formula & symmetry & system & expt. & theory & remark & result \\
\hline
BiMgTl & P4/nmm, tetragonal & - & - & MS2 & - & cell volume per atom 29 Å3/atom \\
VAgCl$_{3}$ & P6$_{3}$/mmc, hexagonal & double counting: following, kelvin: 600 & - & PBEsol+DMFT at 600 K, paramagnetic & - & paramagnetic bandgap E$_{g}$ calculated with DMFT 0.6 eV; largest long-time local moment (z component, paramagnetic DMFT) 2.9 μB; maximum DMFT instantaneous local moment √⟨m_z²⟩ 3.02 μB \\
Mn$_{2}$Bi$_{2}$Te$_{5}$ & P$\bar{3}$m1, trigonal & - & - & r2SCAN meta-GGA & - & density 6.88 g cm⁻³; ΔE vs. competing phases 37 meV/atom; E$_{coh}$ per atom 2.86 eV atom⁻¹ \\
rock-salt PbSe & Fm$\bar{3}$m, cubic & -2.4% biaxial strain parallel to (001) & unstrained PbSe (NaCl type, Fm-3m): zone-centre TO phonon = 44 cm⁻¹ (77 K) & DFT-LDA & without LO-TO splitting & highest optical phonon frequency at Γ 73 cm^-1 \\
PbTh2N2 & I4/mmm & - & - & r2SCAN meta-GGA & - & cell volume per atom 24 Å3/atom \\
OsKF$_{6}$ & R$\bar{3}$, rhombohedral & - & - & DFT (PBE) & - & max. atomic moment 1.38 μB; saturation magnetisation μ_0M_s 0.00 T; energy of the lowest non-ferromagnetic order relative to the ferromagnetic state -3 meV per magnetic atom \\
Na2Ba2OTe2 & I4/mmm & - & - & HSE06 hybrid DFT & - & cell volume per atom 33 Å3/atom \\
CuLi$_{5}$As$_{2}$ & P$\bar{6}$m2, hexagonal & - & - & HSE06 hybrid DFT & - & calculated E$_{g}$ 0.0 eV \\
RhPSe & P2$_{1}$3, cubic & - & - & r2SCAN meta-GGA & - & ε(0) 21 \\
R-phase FeBiO$_{3}$ & - & - & - & DFT (PBEsol) & - & calculated width of the largest electronic gap close to E$_{F}$ 0.969 eV; calculated HOMO-LUMO gap 0.969 eV \\
RbIO$_{2}$F$_{2}$ & Pca2$_{1}$, orthorhombic & - & - & r2SCAN+rVV10 & - & ε(0) 6 \\
CaSr$_{2}$AsN & Imma, orthorhombic & - & - & r2SCAN+rVV10 & - & magnetic moment 0.0 Bohr magnetons per atom \\
CsS$_{2}$O$_{3}$ & C2, monoclinic & - & - & r2SCAN+rVV10 & - & cell volume per atom 22 Å3/atom \\
GaLiSb & P6$_{3}$/mmc, hexagonal & - & - & WC & - & density of states within about 0.2 eV of the Fermi energy 0.202 states/eV per atom \\
Ni$_{17}$Y$_{2}$ & R$\bar{3}$m, rhombohedral & - & Ni17Y2 (P63/mmc): saturation moment per atom = 0.26 μB & r2SCAN meta-GGA & - & max. atomic moment 0.64 μB; saturation magnetisation μ_0M_s 0.45 T; magnitude of the spin polarisation of the Fermi-level density of states 71 % \\
TaHf$_{3}$SSe$_{7}$ & Cm, monoclinic & 2D sheet, layer count 2 & - & PBE+D3(BJ) & - & energy of cleavage 0.5 J/m^2 \\
B$_{4}$N$_{3}$P & Cm, monoclinic & - & - & DFT (PBE) & - & calculated smallest valence-to-conduction band gap at the same k-point 0.965 eV \\
WNiN$_{2}$ & P$\bar{6}$m2, hexagonal & - & - & DFT (PBE) & - & density 10.00 g cm⁻³; E$_{coh}$ per atom 6.02 eV atom⁻¹; total density of states (TDOS) at E$_{F}$ 0.92 per eV per atom \\
ordered Na$_{0.5}$Li$_{0.5}$S & P6$_{3}$/mmc, hexagonal & +1.5% biaxial strain parallel to (0001) & - & DFT (PBE) & - & directionally averaged hole effective mass (harmonic mean) 0.778 m0; E$_{strained}$ − E$_{unstrained}$ 1.624 meV/atom; ⟨σ$_{∥}$⟩ (tension positive) 1.051 GPa \\
AuSbBr$_{4}$ & C2, monoclinic & - & - & r2SCAN meta-GGA & - & magnetic moment 0.0 Bohr magnetons per atom \\
rock-salt SrTe & - & - & smallest direct gap = 3.6 eV (optical spectroscopy) & DFT (PBEsol) & - & calculated smallest valence-to-conduction band gap at the same k-point 2.305 eV \\
BiTbTe$_{3}$ & Fddd, orthorhombic & - & - & r2SCAN+rVV10 & - & formation energy from the elements -0.9 eV atom⁻¹ \\
Sn4Ta4C5Ge3 & P3m1 & - & - & rev-vdW-DF2 & - & density of states within about 0.4 eV of the Fermi energy 0.553 states/eV per atom \\
ordered HgTe$_{0.5}$S$_{0.5}$ & Ima2, orthorhombic & - & - & optB88-vdW & - & density of states within about 0.2 eV of the Fermi energy 0.396 states/eV per atom \\